Simulation summary

[SevenNet-0 (machine-learned potential)] Al₃As₅Ga₂ [Cm], [100] axis strained uniaxially by -2.4% (remark: without LO-TO splitting): ω_max(Γ) = 323 cm⁻¹
[r²SCAN] PbHg2MgTe4 [I-4], on the lattice of CdHg2MgTe4 (remark: without LO-TO splitting): ω_max(Γ) = 267 cm⁻¹
[PET-OMAD-S+D3(BJ) (machine-learned potential)] Cu2ZnSnS3Se [P1] (remark: without LO-TO splitting): ω_max(Γ) = 342 cm⁻¹
[PET-OMAD-S (machine-learned potential)] Al2CTe [I-42d] (remark: without LO-TO splitting): ω_max(Γ) = 718 cm⁻¹
[PET-OMAD-S (machine-learned potential)] Cu₂MgPbSe₄ [I4̄] (remark: without LO-TO splitting): ω_max(Γ) = 272 cm⁻¹
[PET-OMat-S (machine-learned potential)] AlLaSe₂ [Pmn2₁] (remark: without LO-TO splitting): ω_max(Γ) = 318 cm⁻¹
[PBEsol] AlInO₃ [R3c] (remark: without LO-TO splitting): ω_max(Γ) = 675 cm⁻¹
[r²SCAN] Al₃H₁₂LiMg [P2₁/c] (remark: without LO-TO splitting): ω_max(Γ) = 2021 cm⁻¹
[MACE-MPA-0 (machine-learned potential)] In2CoNi9 [P4/mmm] (remark: without LO-TO splitting): ω_max(Γ) = 251 cm⁻¹
[PBEsol] Mo2Sb3 [R-3c] (remark: without LO-TO splitting): ω_max(Γ) = 249 cm⁻¹
[r²SCAN] cassiterite (O₂Sn), +1% isotropic strain within the (100) plane (remark: without LO-TO splitting): ω_max(Γ) = 756 cm⁻¹ [measured: unstrained O2Sn (rutile, P42/mnm): highest zone-centre phonon 776 cm⁻¹ (B2g Raman)]
[rVV10] C₂H₉N₅S₇ [P1̄] (remark: without LO-TO splitting): ω_max(Γ) = 3395 cm⁻¹
[r2SCAN+rVV10] NiAs-type ILa (remark: without LO-TO splitting): ω_max(Γ) = 139 cm⁻¹
[PBEsol] wolframite InTaO4 [P2/c], +1% biaxial strain in the (001) plane (remark: without LO-TO splitting): ω_max(Γ) = 789 cm⁻¹ [measured: unstrained InTaO4 (P2/c): highest zone-centre phonon 829 cm⁻¹ (powder, Raman scattering)]
[r2SCAN+rVV10] AsCu₃F₆O₂ [C2/m] (remark: has imaginary modes; without LO-TO splitting): ω_max(Γ) = 784 cm⁻¹
[MACE-MPA-0+D3(BJ) (machine-learned potential)] AlLa₂LuO₆ [I4/m] (remark: without LO-TO splitting): ω_max(Γ) = 727 cm⁻¹